Simulation summary

Ru3Sc2Si (P6_3/mmc) by r2SCAN -> site moments (Sc) -0.10 μB, site moments (Ru) 0.69 μB
Ga2BaO4 (Cmc2_1) by r2SCAN -> largest shear thickness coupling k2 4.4 %, largest clamped film e31f 0.66 C/m², largest harvesting figure 4.4 GPa
CuFe3Nb2 (P6_3/mmc) by r2SCAN -> states at the Fermi level 0.83 per eV per atom
Ga2ZnIr2NiHf3 (Amm2) by r2SCAN -> bulk modulus 174 GPa
GaZn6Au5 (Cmmm) by r2SCAN -> reflectance (450 nm) 74 %, reflectance (550 nm) 75 %, reflectance (633 nm) 76 %, reflectance (650 nm) 76 %
monolayer h-BN on VN(100) by r²SCAN+rVV10 with HSE06 band edges -> electron barrier 2.428 eV, hole barrier 3.192 eV
eta-Mn3N2 by PBEsol -> current weighted mean free path at 300 K 2.3 nm, size of the currents spin polarisation 0.0 %
CrCuBaTe3(010) (P2_1/m), 6.3 Å slab by r²SCAN+rVV10 -> largest spin moment on one atom 3.593 μB
V6Cr2Al (C2/m) by r2SCAN -> largest spin moment within a sphere 1.66 μB
C49 ZrSi2 by r2SCAN -> lattice constant a 3.688 Å, lattice constant b 14.885 Å, lattice constant c 3.663 Å [measured: a = 3.697, b = 14.74, c = 3.666 Å (powder, Debye-Scherrer X-ray diffraction, on the paper's own axes)]
C7H13InO2 (P-1) by r²SCAN+rVV10 -> electrons per atom (filled shells, C 2p) 3.0, band centre from the valence band top (filled shells, C 2p) -4.29 eV, electrons per atom (filled shells, O 2p) 4.6, band centre from the valence band top (filled shells, O 2p) -3.79 eV
GaWRh2 (P4/mmm) by r2SCAN -> nearest neighbours (Rh–Ga) 2.60 Å, nearest neighbours (Rh–W) 2.73 Å
Ti3Ca4O10 (I4/mmm) by mBEEF -> volume 12.0 Å³/atom
ScLaO (P4/nmm), using the LaAlO cell parameters by r2SCAN -> density of states within about 0.2 eV of the Fermi level 0.838 states/eV per atom, shear modulus (Hill average) 23.62 GPa, Young's modulus (Hill average) 64.52 GPa, elastic constant C11 111.5 GPa, elastic constant C12 76.33 GPa, elastic constant C13 53.26 GPa
Zr5Mg24 (I-43m) by r2SCAN -> states at the Fermi level per eV per atom of its element (Zr 4d) 1.53
Sn3Zr2Se10 (C2/m), -1.6% [010] uniaxial strain by rev-vdW-DF2 (remark: doubtful: the gap is so narrow that the bands may be crossed or inverted) -> theoretical smallest direct gap 0.413 eV